First-principles data

alpha-ThSi2-type LaSi₂, on the lattice of SrSi2
functional: r2SCAN meta-GGA
lowest optical phonon at the zone centre (negative if imaginary): 97.68 cm⁻¹

antifluorite Rb₂S
functional: DFT (PBEsol)
shear modulus (Hill average): 8.04 GPa
Young's modulus (Hill average): 20.95 GPa
elastic constant C11: 31.33 GPa
elastic constant C12: 10.80 GPa
elastic constant C44: 6.83 GPa

monoclinic VReO₆ in Pm
functional: r2SCAN meta-GGA
volume: 13 Å³/atom

orthorhombic EuHfS₃ in Pnma
functional: r2SCAN meta-GGA
density: 6.28 g/cm³
energy above competing phases: -17 meV/atom
cohesive energy: 5.57 eV/atom

cubic CaRh in Pm3̄m, element: Rh
functional: r2SCAN meta-GGA
mean screening shift of Rh 3d5/2: 0.31 eV

NiAs-type ScTe, -2.4% uniaxial strain along [0001]
functional: r2SCAN meta-GGA
lowest optical phonon at the zone centre (negative if imaginary): 121.7 cm⁻¹

tetragonal LiTl₂TaTe₄ in I4̄2m
functional: r2SCAN+rVV10
density: 7.11 g/cm³
cohesive energy: 3.57 eV/atom

NbIr3 in Pm-3m
functional: DFT (PBEsol)
remark: without LO-TO splitting
top optical phonon: 172 cm-1

Cu3V2O8 in P21/c
functional: a study of an altermagnet's splitting in HSE06 (with r2SCAN's k-mesh correction)
remark: from a coarse k-mesh
mean altermagnetic splitting in HSE06: 0.037 eV

tetragonal Cs₂CuHCl₆ in I4/mmm
functional: r2SCAN+rVV10
theoretical band gap: 1.0 eV

trigonal Ta₂TiC₃ in P3̄m1
functional: DFT (PBEsol)
lattice constant a: 3.113 Å
lattice constant c: 7.591 Å
density: 11.62 g/cm³
mean distance to the nearest neighbour: 2.192 Å

MgNi4ZnP2 in Pm
functional: r2SCAN meta-GGA
density: 6.34 g/cm³
cohesive energy: 3.95 eV/atom
states at Fermi level: 0.42 per eV per atom

orthorhombic Cs₃AuCN₂ in Pmmm
functional: r2SCAN+rVV10
density-of-states mass of the electrons: 0.60 mₑ
electron mass in the lightest direction: 0.45 mₑ
electron mass in the heaviest direction: 0.76 mₑ
electrons' distance to the next band at their edge: 2.38 eV
density-of-states mass of the holes: 11.33 mₑ
hole mass in the lightest direction: 3.95 mₑ

tetragonal ThCuAsO in P4/nmm
functional: r2SCAN meta-GGA
energy of formation: -2.1 eV/atom

YTeI in Pmmn
functional: QSGW with the vertex
band gap by QSGW with the vertex: 2.62 eV
least direct gap by QSGW with the vertex: 2.69 eV

rhombohedral K₃Cr₄F₁₂ in R3̄m
functional: r2SCAN+U
net moment: 0.8 μB/atom

hexagonal WTiC₂ in P6̄m2
functional: DFT (PBE)
volume: 11 Å³/atom

tetragonal Al₄PAsSb₂ in I4̄2m
functional: PET-OMat-S+D3(BJ) (machine-learned potential)
bulk modulus: 66 GPa

tetragonal Cs₂NaAgCl₆ in I4/mmm
functional: r2SCAN+rVV10
density: 3.55 g/cm³
energy above competing phases: 53 meV/atom
cohesive energy: 2.96 eV/atom

K4ZnP2 in R-3m
functional: r2SCAN meta-GGA
static permittivity: 8

NaSbF6 in Fm-3m, -1.5% uniaxial strain along [111]
functional: DFT (PBEsol)
remark: without LO-TO splitting
top optical phonon: 628 cm-1

Zn(OH)2 in P212121
functional: r2SCAN+rVV10
volume: 10 Å³/atom
experimental value: volume = 10.69 Å³/atom (diffraction)

L10 CoNi(110) slab, 8.6 Å film
functional: DFT-LDA
work function: 4.9 eV

Li2CdBr4 in I-42m
functional: r2SCAN+rVV10
net moment: 0.0 μB/atom